Simulation summary

wurtz-kesterite SnZnLi<sub>2</sub>Se<sub>4</sub>, Se monovacancy (V<sub>Se</sub>), Wyckoff site 2a, (x, y, z) = (0.87, 0.35, 0.75), atomic chemical potentials minimizing the defect formation energy by r²SCAN with HSE06 band edges (remark: further charges may be stable) => formation energy with the Fermi level at midgap 1.20 eV
HfEuGe<sub>2</sub>O<sub>7</sub> in C2, #5 by r2SCAN => magnetization M 0.63 μB/atom
ZnRh in Pm-3m, #221 by r2SCAN => unscreened intraband plasma energy 7.29 eV, lowest bulk plasmon energy 19.36 eV, plasmonic quality factor −ε<sub>1</sub>/ε<sub>2</sub> at 633 nm 0.07, fraction of incident sunlight absorbed by an opaque specimen 35 %, daylight transmission at 10 nm thickness 33 %, mean imaginary part of the interband dielectric function from 800 to 2500 nm 12
Fe<sub>7</sub>Ge<sub>4</sub> in R-3m, #166 by r2SCAN => mass density 7.89 g/cm³, formation energy with respect to competing phases 104 meV/atom, cohesive energy per atom 4.34 eV/atom, Fermi-level density of states 0.28 per eV per atom
Cm ScAl3N4(010) [wurtzite (11-20)] on Pnma GeS(001) by r²SCAN+rVV10 with HSE06 band edges => valence band offset E<sub>v</sub>(ScAl<sub>3</sub>N<sub>4</sub>) − E<sub>v</sub>(GeS) -1.62 eV, conduction band offset E<sub>c</sub>(ScAl<sub>3</sub>N<sub>4</sub>) − E<sub>c</sub>(GeS) 1.74 eV
Al<sub>3</sub>Ag<sub>4</sub>, (100)-oriented slab, ~11 Å thick ({211} of the parent cubic lattice), outermost Ag replaced by Cu by PBEsol => E<sub>vac</sub> − E<sub>F</sub> 4.56 eV
Pb3ZnS4 in Pmn21 by HSE06 => calculated minimum direct band gap 1.717 eV
(NH<sub>4</sub>)<sub>2</sub>Mg<sub>3</sub>(SO<sub>4</sub>)<sub>3</sub>(OH)<sub>2</sub>·2H<sub>2</sub>O in Cmc2<sub>1</sub>, #36 by r²SCAN+rVV10 => cell volume per atom 8.6 A^3/atom [expt.: volume = 8.91 Å³/atom (296 K, diffraction)]
MgB<sub>2</sub>C<sub>2</sub> in Cmce, #64 by r²SCAN + SOC (remark: The undoped crystal's own electrons and holes change the coefficient by 10 μV/K or more up to 10¹⁸ per cm³ at 900 K, and the second set's often at heavier doping and lower temperature too. Those values hang on the gap, and on giving electrons and holes the same relaxation time. r2SCAN usually makes a gap too narrow. HSE06 gives these bands a gap of 1.85 eV) => intrinsic σ/τ along the a axis at 600 K 8.2e-05 ×10¹⁸ per Ω m s, intrinsic σ/τ along the a axis at 900 K 0.010 ×10¹⁸ per Ω m s, ratio of b-axis electrical conductivity to relaxation time at 600 K without doping 5.5e-05 ×10¹⁸ per Ω m s, ratio of b-axis electrical conductivity to relaxation time at 900 K without doping 0.0082 ×10¹⁸ per Ω m s, ratio of c-axis electrical conductivity to relaxation time at 600 K without doping 1.4e-05 ×10¹⁸ per Ω m s, ratio of c-axis electrical conductivity to relaxation time at 900 K without doping 0.0023 ×10¹⁸ per Ω m s
Ga<sub>4</sub>PtNiY<sub>2</sub> in Amm2, #38 by r2SCAN => Y 4d PDOS at E<sub>F</sub> (states/eV/Y atom) 0.58, Ni 3d PDOS at E<sub>F</sub> (states/eV/Ni atom) 0.34, Pt 5d PDOS at E<sub>F</sub> (states/eV/Pt atom) 0.17, Ga 4s PDOS at E<sub>F</sub> (states/eV/Ga atom) 0.023, Ga 4p PDOS at E<sub>F</sub> (states/eV/Ga atom) 0.24
InWN3 in I212121 by r2SCAN => calculated smallest direct band-gap energy E<sub>g</sub>,dir 1.09 eV
U<sub>2</sub>InTl<sub>3</sub>Se<sub>6</sub> in C2/m, #12 by r²SCAN+rVV10 => magnitude of m<sub>s</sub>(U) with SOC 2.28 Bohr magnetons